DFT results

Crystal & Space group & Case & Theory & Remark & top zone-centre optical mode [cm-1] & experiment \\
\hline
ordered K0.5Na0.5BaBr3 & R3, #146 & under biaxial strain of +1.5% in the (0001) plane, other dimensions fixed & DFT-r2SCAN & without LO-TO splitting & 127 & - \\
Sr2CrO2Cl2 & I4/mmm, #139 & constrained to the Sr2CoO2Cl2 lattice & DFT-PBEsol & without LO-TO splitting & 555 & - \\
Mg2(BO3)F & Pnma, #62 & - & DFT-PBEsol & without LO-TO splitting & 1407 & - \\
AgTeO & P1, #1 & (001) biaxial strain, ε = -1% & DFT-r2SCAN & without LO-TO splitting & 669 & - \\
AgCu5 & P4/mmm & +1.5% uniaxial strain along [110], other dimensions held & DFT-HSE06 & without LO-TO splitting & 217 & - \\
LaNi2B2C & I4/mmm & - & DFT-PBEsol & without LO-TO splitting & 1270 & - \\
Y2FeO5 & Pnma, #62 & - & r²SCAN+U & without LO-TO splitting & 727 & - \\
cubic Co3O4 & - & - & PBEsol+U & without LO-TO splitting & 697 & highest zone-centre phonon 697 cm⁻¹ (spinel, powder, Raman) \\
PbGe8Si3 & P3m1 & at 1 GPa & DFT-PBEsol & without LO-TO splitting & 384 & - \\
Hf2Nb3AlN6 & Amm2, #38 & - & SevenNet-0 (machine-learned potential) & without LO-TO splitting & 624 & - \\
In2Al5As5Sb2 & R3m & - & PET-MAD-S 1.6 (machine-learned potential) & without LO-TO splitting & 376 & - \\
Hf7AlN2 & Fm-3m, #225 & - & DFT-PBEsol & without LO-TO splitting & 536 & - \\
AlVO4 & C222_1, #20 & - & DFT-r2SCAN & has imaginary modes; without LO-TO splitting & 1081 & - \\
Mg4Zn2S4TeSe & Cm, #8 & - & DFT-HSE06 & without LO-TO splitting & 349 & - \\
CsRb3H4Se4 & P1 & -1% uniaxial strain along [100] & DFT-PBEsol & without LO-TO splitting & 2281 & - \\
CsCl-type HfRu & - & ε_[111] = +3%, uniaxial & DFT-PBEsol & without LO-TO splitting & 174 & - \\
YLuNb2O8 & Cm, #8 & - & DFT-PBEsol & without LO-TO splitting & 845 & - \\
Au2AgZn & P4/mmm, #123 & under an applied pressure of 6 GPa & DFT-PBEsol & without LO-TO splitting & 194 & - \\
In2CO & I-42d, #122 & - & DFT-r2SCAN & without LO-TO splitting & 651 & - \\
ZrAs2O7 & C2/c, #15 & - & DFT-r2SCAN & without LO-TO splitting & 1017 & - \\
CsPSSe2 & Immm & +1.6% uniaxial strain along [100] & PET-OMAD-S (machine-learned potential) & without LO-TO splitting & 505 & - \\
NiGe & P4/nmm, #129 & (110) biaxial strain, ε = -4.5% & rVV10 & without LO-TO splitting & 336 & - \\
C2H3AuClN & P2_1/m, #11 & - & HSE06+D3(BJ) & without LO-TO splitting & 3149 & - \\
TiPt2Al5 & P2/m, #10 & - & MACE-MPA-0 (machine-learned potential) & without LO-TO splitting & 294 & - \\
In3Ge & I4/mmm, #139 & - & DFT-PBEsol & without LO-TO splitting & 122 & - \\
ordered Ga0.4Al0.6P0.2Sb0.8 & R3m, #160 & shear strain of +4.5% between the [0001] and [11-20] directions & DFT-PBEsol & without LO-TO splitting & 411 & - \\
SnO & Pmn21 & +3.6% shear strain between [100] and [001] & r²SCAN+rVV10 & without LO-TO splitting & 527 & - \\
CaCuSeF & P4/nmm, #129 & - & DFT-r2SCAN & without LO-TO splitting & 334 & - \\
MnCd7SeTe7 & Pmm2, #25 & - & SevenNet-0 (machine-learned potential) & without LO-TO splitting & 179 & - \\
Fe2BP3O12 & P6_3/m, #176 & - & r²SCAN+U & without LO-TO splitting & 1398 & - \\
Cu2CdGeSSe3 & Cm, #8 & under an applied pressure of 2 GPa & PET-OMat-S (machine-learned potential) & without LO-TO splitting & 332 & - \\
CuMoF6 & P-1, #2 & - & PBEsol+U & without LO-TO splitting & 613 & - \\